Calculated properties

Within HSE06, cubic intermetallic Ca2AuCu (Fm-3m) is found to have a lowest optical phonon at the zone centre (negative if imaginary) of 53.46 cm⁻¹.

S (I4/mmm) was studied in optPBE-vdW, where its lowest optical phonon at the zone centre (negative if imaginary) equals 185.0 cm⁻¹.

monoclinic magnesium vanadium oxide (Mg3VO4) (P2/c) (ε_biax = -3.6% in the (100) plane) was studied in r2SCAN, where its lowest optical phonon at the zone centre (negative if imaginary) equals 206.9 cm⁻¹.

tetragonal intermetallic TaMo4 (I4/m) was studied in PBEsol, where its lowest optical phonon at the zone centre (negative if imaginary) equals 154.8 cm⁻¹.

Within rVV10, monoclinic C6N4 (P2_1/c) (1.5 GPa) is found to have a lowest optical phonon at the zone centre (negative if imaginary) of 50.78 cm⁻¹.

trigonal cesium oxide (Cs2O) (P-3m1) was studied in rev-vdW-DF2, where its lowest optical phonon at the zone centre (negative if imaginary) equals 51.07 cm⁻¹, its mean lattice thermal conductivity at 300 K equals 1.129 W/(m K), its lattice thermal conductivity across the c axis at 300 K equals 1.520 W/(m K), its lattice thermal conductivity along the c axis at 300 K equals 0.347 W/(m K) and its mean lattice thermal conductivity at 300 K with a single isotope of each element equals 1.129 W/(m K).

beta-Si3N4 (P6_3/m) (applied [0001]–[1-100] shear of +1.12%) was studied in PBEsol, where its lowest optical phonon at the zone centre (negative if imaginary) equals 173.9 cm⁻¹, its mean electronic relative permittivity equals 4.318 and its long-wavelength refractive index (mean over directions) equals 2.078. Experiment gives unstrained Si3N4 (P63/m) an electronic permittivity of 4. Experiment gives unstrained Si3N4 (β, P63/m) a refractive index of 2.02 (single crystal, at 589 nm, in the basal plane, immersion).

Within r2SCAN, post-perovskite MgGeO3 (Cmcm) (+1% biaxial strain in the (100) plane) is found to have a lowest optical phonon at the zone centre (negative if imaginary) of 107.2 cm⁻¹, a mean electronic relative permittivity of 3.664 and a long-wavelength refractive index (mean over directions) of 1.914. Measurements on unstrained MgGeO3 (phase not stated) find a refractive index of 1.759 (at 589 nm, greatest principal value).

Within PET-OMat-S (machine-learned potential), Ni3Cu4 (R3m) is found to have a lowest optical phonon at the zone centre (negative if imaginary) of 53.55 cm⁻¹.

monoclinic lithium gallium scandium oxide (Li2GaScO4) (P2/m) was studied in HSE06, where its lowest optical phonon at the zone centre (negative if imaginary) equals 118.2 cm⁻¹.

rhombohedral tungsten vanadium carbide (WV2C2) (R-3m) (keeping the TiV2C2 lattice) was studied in HSE06, where its lowest optical phonon at the zone centre (negative if imaginary) equals 160.2 cm⁻¹.

Within PBEsol, orthorhombic zirconium molybdenum platinum silicide (Zr3MoPt2Si3) (Amm2) is found to have a lowest optical phonon at the zone centre (negative if imaginary) of 87.99 cm⁻¹.

Within HSE06, tetragonal intermetallic NiAg2In (I4/mmm) is found to have a lowest optical phonon at the zone centre (negative if imaginary) of 77.45 cm⁻¹.

Within PBEsol, tetragonal intermetallic MgTi2Rh (P4mm) (6 GPa) is found to have a lowest optical phonon at the zone centre (negative if imaginary) of 170.8 cm⁻¹.

orthorhombic Cu2ZnSnS2Te2 (Fmm2) (2 GPa) was studied in PET-OMat-S (machine-learned potential), where its lowest optical phonon at the zone centre (negative if imaginary) equals 49.97 cm⁻¹.

tetragonal intermetallic Ti4MoCu3 (P4/mmm) was studied in MACE-MPA-0 (machine-learned potential), where its lowest optical phonon at the zone centre (negative if imaginary) equals 78.35 cm⁻¹.

triclinic Al2Ge4O11 (P-1) was studied in r2SCAN+D3(BJ), where its lowest optical phonon at the zone centre (negative if imaginary) equals 67.48 cm⁻¹, its mean electronic relative permittivity equals 2.760 and its long-wavelength refractive index (mean over directions) equals 1.661.

Within PET-OMat-S (machine-learned potential), cubic intermetallic GdPd2In (Fm-3m) (biaxially strained by +2% in the (001) plane, cell otherwise fixed) is found to have a lowest optical phonon at the zone centre (negative if imaginary) of 35.41 cm⁻¹.

Within MACE-MPA-0 (machine-learned potential), monoclinic calcium magnesium nitride (Ca2MgN2) (C2/m) (ε_biax = -1% in the (001) plane) is found to have a lowest optical phonon at the zone centre (negative if imaginary) of 139.7 cm⁻¹.

tetragonal intermetallic RePt8 (I4/mmm) was studied in MACE-MPA-0 (machine-learned potential), where its lowest optical phonon at the zone centre (negative if imaginary) equals 86.31 cm⁻¹.

trigonal indium aluminum gallium antimonide (In3Al2GaSb6) (P31m) (ε_biax = +0.75% in the (0001) plane) was studied in SevenNet-0 (machine-learned potential), where its lowest optical phonon at the zone centre (negative if imaginary) equals 44.11 cm⁻¹.

trigonal B2NP (P3m1) was studied in GFN1-xTB (tight binding), where its lowest optical phonon at the zone centre (negative if imaginary) equals 266.9 cm⁻¹.

Within PBEsol, CaGaAlS4 (P4/nbm) (on the lattice of SrGaAlS4) is found to have a lowest optical phonon at the zone centre (negative if imaginary) of 69.83 cm⁻¹.

Within r2SCAN, orthorhombic intermetallic Ti2AgAl3 (Cmmm) (biaxially strained by +1.5% in the (010) plane, cell otherwise fixed) is found to have a lowest optical phonon at the zone centre (negative if imaginary) of 108.4 cm⁻¹.